According to r2SCAN+rVV10, strontium perchlorate (space group P4/nnc) has a net magnetic moment of 0.00 μB/atom.
According to PBE, BaCO3 (space group R3m) has a volume of 15.7 Å³/atom. Experimentally, BaCO3 (Pnma) has a volume of 15.23 Å³/atom (diffraction).
According to GLLB-SC, CdPbS2 (space group P-4m2) has a mean electron effective mass of 0.39 m_e.
At the PET-OMat-S (machine-learned potential) level, antifluorite beryllium carbide (-3% equibiaxial strain in (001)) shows an energy relative to the unstrained cell of 22.49 meV/atom and a mean in-plane stress, positive in tension of -18.34 GPa.
At the HSE06 level, aluminum chloride (space group C2/m) shows a calculated band gap of 6.58 eV.
According to PBE, WC-type molybdenum monocarbide (uniaxial strain ε = +0.75% along [11-20]) has a density of states within about 0.2 eV of the Fermi level of 0.216 states/eV per atom, a mean Fermi velocity of 5.568 10⁵ m/s, a Drude plasma energy (mean over directions) of 4.153 eV, a resistivity times mean free path, ρλ (mean over directions) of 16.63 10⁻¹⁶ Ω m², an energy relative to the unstrained cell of 0.986 meV/atom and a uniaxial stress, positive in tension of 3.947 GPa.
At the PBEsol level, KF (space group Fm-3m) (at 10 GPa) shows a volume of 15.4 Å³/atom. In the lab, KF (Fm-3m) at ambient pressure shows a volume of 19.11 Å³/atom (diffraction).
According to PBE, BaAl2HfO6 (space group R32) has a hole mass (harmonic mean over directions) of 1.084 m_e.
According to PBE, Co3CdN (space group Pm-3m) has a formation energy of 0.04 eV/atom.
According to PBEsol, rock-salt barium telluride (-1% equibiaxial strain in (001)) has a volume of 41.2 Å³/atom. When unstrained BaTe (Fm-3m) is measured, the volume is 42.62 Å³/atom (diffraction).
According to PBE0@PBE, griceite (lithium fluoride) (-0.5% equibiaxial strain in (111)) has a calculated band gap of 12.36 eV. Experiment gives unstrained LiF (Fm-3m) a band gap of 13.6 eV (direct).
At the G0W0 from r2SCAN level, zinc imide (space group Cc) (gap: G0W0, wavelength: 589, thickness: 500) shows a calculated band gap by G0W0 to which the spectrum is moved of 2.51 eV.